Simulation summary

In experiments on BeSe (F-43m), the electronic permittivity is 6.1. At the HSE06, on the structure from r²SCAN level, B8 BeSe shows an electronic contribution to the relative permittivity at the HSE06 level of 10.07.

At the r2SCAN level, a neutral N vacancy in Sr3Be4N4Te (space group P4/nbm) shows a net moment change per monovacancy (ΔM<sub>vac</sub>) of 0.00 μ_B.

According to PBE, LaTc2Si2 (space group I4/mmm) has a ΔE<sub>f</sub> of -0.6 eV atom⁻¹.

At the r2SCAN level, tetragonal Rb<sub>2</sub>CF<sub>6</sub> (space group P-4, tetragonal) shows a ΔE<sub>f</sub> of -2.3 eV atom⁻¹.

According to r²SCAN, of the electrons alone, at long wavelengths, rhombohedral CsSbO<sub>3</sub> (space group R-3, rhombohedral) has an index of refraction (n) of 1.728 and an optical birefringence of 0.108.

According to HSE06, orthorhombic rubidium iron sulfide RbFeS<sub>2</sub> (space group Immm, orthorhombic) has a theoretical direct band gap of 2.60 eV.

Experiment gives BiOBr (P4/nmm) a smallest direct gap of 3.0 eV (293 K, optical absorption) and a density of 8.08 g/cm³ (tetragonal, 298 K). At the r²SCANh level, tetragonal BiOBr shows a theoretical direct band gap of 3.49 eV, a volumetric mass density of 7.75 g/cm^3 and an energy above the convex hull of competing phases of -64 meV/atom.

At the r²SCAN+rVV10 level, rhombohedral calcium yttrium antimonide Ca<sub>3</sub>YSb<sub>3</sub> (space group R3c, rhombohedral) shows a ΔE<sub>f</sub> of -1.3 eV atom⁻¹.

According to PBEsol+D3(BJ), cubic Zn<sub>4</sub>SeS<sub>3</sub> (space group P-43m, cubic) has a G<sub>H</sub> of 33.49 GPa, a polycrystalline Young's modulus (Hill) of 88.20 GPa, an elastic modulus C<sub>11</sub> of 107.8 GPa, an elastic modulus C<sub>12</sub> of 66.45 GPa, an elastic modulus C<sub>44</sub> of 46.28 GPa and a Poisson's ratio (Hill) of 0.317.

At the r²SCAN+rVV10 level, Au3In2Bi (space group Cmcm) shows a V/N of 22 A^3/atom.

Experiment gives unstrained Sn (β-Sn, I41/amd) a highest zone-centre phonon of 132.5 cm⁻¹ (Γ5 mode, neutron scattering). According to PBEsol, beta-Sn (space group I41/amd) (-2.4% biaxial strain in the (001) plane, other dimensions held) (remark: without LO-TO splitting) has an ω<sub>max</sub>(Γ) of 152 1/cm.

Experiment gives InTe (Fm-3m) a volume of 29.22 Å³/atom (diffraction). At the LDA level, hexagonal indium telluride InTe (space group P6<sub>3</sub>/mmc, hexagonal) shows a V/N of 35 A^3/atom.